* SnCaI4 (space group C2/m): r²SCAN+rVV10 ΔH_f -1.4 eV per atom
* RuNb2MgSe6 (space group Pm): r²SCAN+rVV10 ΔH_f -0.9 eV per atom
* CaAu2F8 (space group I422): DFT (r2SCAN) ΔH_f -2.1 eV per atom
* Zn15Ag (space group P-6m2): DFT (r2SCAN) ΔH_f 0.0 eV per atom
* TiO (space group Pm-3m): DFT (r2SCAN) ΔH_f -2.7 eV per atom [lab value: TiO (phase not stated): formation enthalpy -519.7 kJ/mol (298 K)]
* ordered Ba0.25Ca0.75AgSn (space group C2): MS2 (remark: doubtful: it includes the strain energy of another functional's geometry) ΔH_f -0.5 eV per atom
* Zn2SnSiP4 (space group I-4): DFT (PBEsol) ΔH_f -0.2 eV per atom
* TcY3Na3O8 (space group R-3m): DFT (r2SCAN) ΔH_f -2.8 eV per atom
* demicheleite-(I) (BiSI): r²SCAN+rVV10 ΔH_f -0.5 eV per atom [lab value: formation enthalpy -121.7 kJ/mol (powder, 298 K, EMF of concentration cells)]
* Ga4Pd6Ba (space group P-6m2): DFT (r2SCAN) ΔH_f -0.7 eV per atom
* Cu2AsO4 (space group P-1): DFT (r2SCAN) ΔH_f -1.0 eV per atom
* PdRu9Fe2 (space group P4/mmm): PET-OMat-S (machine-learned potential) ΔH_f 0.2 eV per atom
* La3Ni2Sn7 (space group Cmmm): DFT (r2SCAN) (remark: doubtful: it includes the strain energy of another functional's geometry) ΔH_f -0.7 eV per atom
* Ni4MnPtFe2 (space group P4/mmm): MACE-MPA-0 (machine-learned potential) ΔH_f -0.1 eV per atom
* TiIrSi (space group Pnma): DFT (r2SCAN) ΔH_f -1.1 eV per atom
* Al7Pd2Sc3 (space group R-3m): DFT (r2SCAN) ΔH_f -0.7 eV per atom
* CuNa2RbO2 (space group I4/mmm): WC ΔH_f -1.2 eV per atom
* B1 BaO, on the r2SCAN structure: RPA ΔH_f -2.8 eV per atom [lab value: formation enthalpy -133.4 kcal/mol]
* MoTiP2 (space group Imm2): DFT (r2SCAN) ΔH_f -1.0 eV per atom
* ordered Hf0.5Zr0.5TaSi (space group I4mm): DFT (PBEsol) ΔH_f -0.7 eV per atom
* Na2TeO4 (space group P21/c): DFT (r2SCAN) ΔH_f -1.6 eV per atom [lab value: Na2TeO4 (phase not stated): formation enthalpy -1270.7 kJ/mol (298 K)]
* RhYLaGe (space group Amm2): DFT (r2SCAN) ΔH_f -0.9 eV per atom
* In4NAs2P (space group R3m): hybrid DFT (HSE06) ΔH_f -0.1 eV per atom
* AgNbHf (space group P4/nmm): PET-OMat-S (machine-learned potential) ΔH_f -0.1 eV per atom
* Ca2(BO3)F (space group Pnma): DFT (r2SCAN) ΔH_f -3.4 eV per atom
* Rb2Ni3NpS6 (space group Fmmm): DFT (r2SCAN) ΔH_f -1.1 eV per atom
* AlPt6Sc (space group P4/mmm): r²SCAN+SOC ΔH_f -0.9 eV per atom
* Rb2BaSnTe4 (space group I-42m): r²SCAN+rVV10 ΔH_f -1.2 eV per atom
* ZnCrTiSe3S (space group P3m1): r²SCAN+rVV10 ΔH_f -1.1 eV per atom
* ZrMn2CP (space group Cmcm): DFT (r2SCAN) ΔH_f -0.7 eV per atom
* Pt7Cs6Ge7 (space group P-6): vdW-DF3-opt2 ΔH_f -0.3 eV per atom
* ZnGaInO4 (space group R3m): DFT (r2SCAN) ΔH_f -1.9 eV per atom